Benchmark for bixbyite In2O3 (Ia-3)

Electronic dielectric constant. Calculations give 4.79 with DFT-LDA, 4.32 with r2SCAN meta-GGA, 4.31 with r²SCAN with independent particles and r²SCAN's gap, on the r²SCAN structure, 4.02 with HSE06, on the structure from r²SCAN+rVV10, 4.92 with DFT (PBEsol), 4.02 with HSE06 hybrid DFT, 4.06 with r²SCANh, 4.3 with r²SCAN, on the r²SCAN+D4 structure, 4.3 with r²SCAN, on the r²SCAN+rVV10 structure, 3.88 with r²SCAN with independent particles and G0W0's gap, on the r²SCAN structure, 3.79 with r²SCAN0, 5.01 with DFT (PBE), 3.96 with r²SCAN with independent particles and HSE06's gap, on the r²SCAN structure and 4.01 with PBE0. Experiment gives 4.6 (bixbyite), 4.08 (single crystal) and 3.95.

Cohesive energy. Calculations give 4.68 eV/atom with r²SCAN+rVV10, 4.55 eV/atom with diffusion Monte Carlo, on the r²SCAN structure and 4.51 eV/atom with r2SCAN meta-GGA. Experiment gives 4.46 eV per atom (heats of formation).

Thermal expansion at 300 K. Calculations give 6.6 10⁻⁶/K with r2SCAN meta-GGA. Measurements give 6.9 10⁻⁶/K (293 K), 7.2 10⁻⁶/K (300 to 1273 K) and 6.7 10⁻⁶/K (bixbyite).

Density. Calculations give 7.008 g/cm³ with DFT (PBEsol), 7.1 g/cm³ with r²SCAN+rVV10, 6.755 g/cm³ with DFT (PBE), 7.04 g/cm³ with r2SCAN meta-GGA, 7.07 g/cm³ with HSE06 hybrid DFT, 7.11 g/cm³ with r²SCANh and 7.04 g/cm³ with r²SCAN+U. Measurements give 7.12 g/cm³ (bixbyite, theoretical density from X-ray cell).

Lattice constant a. Calculations give 10.36 Å with revPBE, 10.16 Å with r2SCAN meta-GGA, 10.32 Å with rVV10, 10.3 Å with DFT (PBE), 10.22 Å with rev-vdW-DF2, 10.38 Å with RPBE, 10.24 Å with B3LYP, 10.16 Å with DFT (PBEsol), 10.14 Å with SCAN, 10.12 Å with r²SCANh, 10.06 Å with DFT-LDA, 10.14 Å with PBE0, 10.12 Å with HSE06 hybrid DFT and 10.25 Å with optB88-vdW. In the lab it is 10.117 Å (cubic bixbyite, single crystal, flux-grown), 10.1 Å (cubic, 300 K) and 10.118 Å (bulk).

Volume. Calculations give 12.73 Å³/atom with DFT-LDA, 12.97 Å³/atom with r²SCANh, 13.1 Å³/atom with r2SCAN meta-GGA, 13.65 Å³/atom with PET-OMat-S (machine-learned potential), 13.1 Å³/atom with r²SCAN+U, 13.37 Å³/atom with PBE+D3, 13.09 Å³/atom with PET-MAD (a learned potential that was trained on r²SCAN), at its own relaxed structure and not DFT's, 13.02 Å³/atom with PBE0, 13.03 Å³/atom with SCAN, 12.72 Å³/atom with HSEsol, 13.18 Å³/atom with vdW-DF-cx, 12.77 Å³/atom with HSE06+D3, 13.61 Å³/atom with DFT (PBE) and 13.23 Å³/atom with r²SCAN, at 300 K with vibrations. In the lab it is 12.94 Å³/atom (diffraction).

Highest zone-center phonon (calculated without LO-TO splitting). Calculations give 633 cm⁻¹ with r²SCANh, 620 cm⁻¹ with r2SCAN meta-GGA and 597.9 cm⁻¹ with DFT (PBEsol). Experiment gives 636.2 cm⁻¹ (cubic bixbyite, single crystal, 10 K, Raman spectroscopy), 628 cm⁻¹ (cubic bixbyite, powder, 300 K, Raman scattering) and 636 cm⁻¹ (at 10 K, by Raman spectroscopy, on a single crystal).

Formation energy. Calculations give -1.657 eV/atom with PBE0, -1.561 eV/atom with DFT (PBE), -1.851 eV/atom with r2SCAN meta-GGA, -1.855 eV/atom with PET-MAD (a learned potential that was trained on r²SCAN), at its own relaxed structure and not DFT's, -1.403 eV/atom with RPBE, -1.94 eV/atom with r²SCAN+U, -1.882 eV/atom with DFT-LDA, -1.768 eV/atom with optB88-vdW, -1.59 eV/atom with MS2, -1.684 eV/atom with B3LYP, -1.633 eV/atom with HSE06 hybrid DFT, -1.65 eV/atom with DFT (PBEsol), -1.737 eV/atom with OFR2 and -1.583 eV/atom with PET-OMat (a learned potential that was trained on PBE), at its own relaxed structure and not DFT's. Measurements give -221.3 kcal/mol, or -1.919 eV/atom (formation enthalpy, 298 K) and -930.9 kJ/mol, or -1.93 eV/atom (formation enthalpy, 298 K).

Electron mass. Calculations give 0.297 m_e with mBJ, 0.158 m_e with DFT (PBE), 0.167 m_e with DFT (PBEsol), 0.199 m_e with r2SCAN meta-GGA, 0.21 m_e with r²SCAN, without spin-orbit coupling, over all directions and 0.146 m_e with DFT-LDA. In the lab it is 0.3 m_e (crystalline).

Band gap. Calculations give 1.65 eV with r2SCAN meta-GGA, 2.74 eV with B3LYP, 3.34 eV with GW (G₀W₀@HSE06), 0.96 eV with DFT-LDA, 0.94 eV with DFT (PBE), 1.01 eV with DFT (PBEsol), 3.06 eV with mBJ, 2.85 eV with G0W0 with spin-orbit coupling, 2.85 eV with GW (G₀W₀@r²SCAN), 1.65 eV with r²SCAN+rVV10, 2.61 eV with HSE06 hybrid DFT, 2.48 eV with HSEsol, 0.80 eV with LDA (VWN) and 3.00 eV with evGW0. In the lab it is 3.71 eV (optical gap, bixbyite).